First-principles data

When NiAs-type magnesium selenide (+0.75% biaxial strain in the (0001) plane) is calculated with r2SCAN+D3(BJ), the volume is 20.3 Å³/atom. We ran PET-OMat-S (machine-learned potential) on In3Ga2AlP6 (space group No. 6) and found that its volume is 23.5 Å³/atom. When MgHfIrGa (space group No. 216) is calculated with DFT-PBEsol, the volume is 16.0 Å³/atom. When nickel orthosilicate (space group No. 227) (+0.8% biaxial strain in the (110) plane) is calculated with r2SCAN+rVV10, the volume is 9.3 Å³/atom. Experimentally, unstrained Ni2SiO4 (Fd-3m) has a volume of 9.30 Å³/atom (296 K, diffraction). When Hf4Nb4Mo (space group No. 139) (-1.2% uniaxial strain along [100]) is calculated with DFT-PBEsol, the volume is 18.8 Å³/atom. When YRuPO (space group P4/nmm) is calculated with DFT-r2SCAN, the volume is 15.6 Å³/atom. We ran DFT-r2SCAN on B3Al5As3Sb5 (space group No. 160) and found that its volume is 22.9 Å³/atom. When Ac3Cu2CmO8 (space group No. 99) is calculated with r2SCAN+U, the volume is 15.1 Å³/atom. We ran rMS-RPBEl on zinc telluride (+1% uniaxial strain along [111]) and found that its volume is 29.3 Å³/atom. As measured, unstrained ZnTe (F-43m) has a volume of 28.08 Å³/atom (diffraction). When ZrPd9Te2 (space group No. 123) is calculated with DFT-r2SCAN, the volume is 16.6 Å³/atom. We ran DFT-PBEsol on ErPdAsP (space group No. 129) and found that its volume is 17.9 Å³/atom. When BaLaNi2Bi2 (space group No. 164) is calculated with DFT-PBEsol, the volume is 26.4 Å³/atom. We ran DFT-r2SCAN on Mg2GaAl2 (space group Cmmm) and found that its volume is 18.4 Å³/atom. We ran r2SCAN+U on Cu3FeRh4O9 (space group P1) and found that its volume is 11.7 Å³/atom. When KPdSb2 (space group No. 160) is calculated with r2SCAN+rVV10, the volume is 28.6 Å³/atom. We ran DFT-r2SCAN on Ta3AlC (space group No. 63) and found that its volume is 14.8 Å³/atom. When Au5SiP (space group No. 123) is calculated with DFT-PBEsol, the volume is 17.3 Å³/atom. When Te3Se (space group No. 123) is calculated with r2SCAN+rVV10, the volume is 29.4 Å³/atom. We ran PET-MAD-S 1.6 (machine-learned potential) on Pb3SnSe3Te (space group No. 38) and found that its volume is 30.5 Å³/atom. When Pt3TeSOSe3 (space group No. 8) is calculated with r2SCAN+rVV10, the volume is 20.2 Å³/atom. We ran DFT-r2SCAN on Sc2TeSe (space group P63/mmc) and found that its volume is 22.6 Å³/atom. When Rb2ZrCl2I4 (space group No. 12) is calculated with PET-OMat-S (machine-learned potential), the volume is 41.4 Å³/atom. When Mo2NiSi2 (space group No. 127) is calculated with DFT-HSE06, the volume is 13.1 Å³/atom. We ran DFT-PBEsol on HfCrN (space group No. 129) and found that its volume is 11.6 Å³/atom.